Computed values

According to r2SCAN+rVV10, SrHgGeSe4 in Ama2, #40 has a conduction-band effective mass of 0.48 m_0.
According to r2SCAN+D3(BJ), 2H-SnS2 in P-3m1, #164 (+1% biaxial strain parallel to (0001)) has a conduction-band effective mass of 0.43 m_0.
At the r2SCAN+rVV10 level, Zr2RhIrBi2 in P-4m2 shows a conduction-band effective mass of 0.37 m_0.
According to DFT-r2SCAN, Cs2AgPdCl5 in P4/mmm, #123 has a conduction-band effective mass of 0.52 m_0.
According to GLLB-SC, GeC in R-3m, #166 (+2.4% strain along the [0001] axis, no transverse cell relaxation) has a conduction-band effective mass of 0.30 m_0.
When CdTe (F-43m) at ambient pressure is measured, the electron mass is 0.096 m_e. According to DFT (LDA), zinc-blende CdTe in F-43m (at 4 GPa) has a conduction-band effective mass of 0.07 m_0.
According to DFT-PBEsol, ZrTi3Ni4Sn4 in P-43m, #215 has a conduction-band effective mass of 0.67 m_0.
According to PBEsol+SOC, antifluorite Na2Se (at a pressure of 3 GPa) has a conduction-band effective mass of 0.23 m_0.
At the DFT-r2SCAN level, NaFeAs in P4/nmm shows a conduction-band effective mass of 2.12 m_0.
According to rSCAN, BaSrTi2O6 in P4mm has a conduction-band effective mass of 0.63 m_0.
According to DFT-PBEsol, InAlPAs in Pmm2 (-0.5% biaxial strain in the (001) plane) (remark: doubtful) has a conduction-band effective mass of 0.10 m_0.
At the DFT-PBEsol level, K2PdBr4 in P4/mmm, #123 shows a conduction-band effective mass of 0.74 m_0.
According to DFT-PBEsol, SrGaSiH in P3m1 (+1.2% biaxial strain in the (0001) plane) (remark: doubtful: the gap is so narrow that the bands may be inverted) has a conduction-band effective mass of 0.28 m_0.
According to r2SCAN+rVV10, NiHfS2Br2 in R-3m, #166 has a conduction-band effective mass of 0.69 m_0.
At the DFT-r2SCAN level, NaCaBi in Pnma, #62 shows a conduction-band effective mass of 0.17 m_0.
According to DFT-r2SCAN, ZnSiSbAs in Cc, #9 has a conduction-band effective mass of 0.22 m_0.
According to r2SCAN+rVV10, GaBP2 in R3m has a conduction-band effective mass of 0.31 m_0.
At the DFT-PBEsol level, ordered CdS0.5Se0.5 in P-4m2, #115 (-1.6% biaxial strain parallel to (001)) shows a conduction-band effective mass of 0.07 m_0.
In the lab, unstrained BP (zincblende, F-43m) shows an electron mass of 0.67 m_e (300 K). At the PBEsol+D3(BJ) level, zincblende BP (-1.2% biaxial strain parallel to (001)) shows a conduction-band effective mass of 0.31 m_0.
At the DFT-PBEsol level, ordered AlSb0.75As0.25 in P-43m, #215 shows a conduction-band effective mass of 0.17 m_0.
According to DFT-PBEsol, NaSbF6 in Fm-3m, #225 has a conduction-band effective mass of 0.88 m_0.
According to r2SCAN+D4, ZnMoO2Br4 in C2, #5 has a conduction-band effective mass of 5.55 m_0.
According to DFT-PBE, YTaO4 in I-4m2 (remark: doubtful) has a conduction-band effective mass of 0.50 m_0.
At the PW91 level, MgGeN2 in R-3m, #166 (+3% biaxial strain parallel to (0001)) shows a conduction-band effective mass of 0.40 m_0.
According to DFT-r2SCAN, CaNb2O4 in Pbcm, #57 has a conduction-band effective mass of 1.19 m_0.
According to DFT-PBEsol, ordered Cs0.25K0.75Cl in Pm-3m, #221 has a conduction-band effective mass of 0.44 m_0.
At the GFN1-xTB (tight binding) level, cubic BAs in F-43m (+2.4% biaxial strain in the (111) plane) shows a conduction-band effective mass of 0.37 m_0.
At the PBEsol+D3 level, rocksalt CaS shows a conduction-band effective mass of 0.38 m_0.
In experiments on unstrained GaP (zincblende, F-43m), the electron mass is 0.35 m_e (X minimum). According to DFT-PBEsol, zincblende GaP (+2.4% biaxial strain parallel to (001)) has a conduction-band effective mass of 0.31 m_0.
According to GFN1-xTB (tight binding), B2NP in Amm2, #38 has a conduction-band effective mass of 0.72 m_0.
Experiment gives SiO2 (amorphous) an electron mass of 0.5 m_e (film, tunnelling effective mass, thermally grown thin oxide, Fowler-Nordheim tunnelling). According to DFT-PBEsol, beta-cristobalite SiO2 in I-42d, #122 (-1% strain applied along the [001] axis) has a conduction-band effective mass of 0.55 m_0.
According to DFT-PBE, rocksalt MgO (-1.2% biaxial strain parallel to (111)) has a conduction-band effective mass of 0.33 m_0.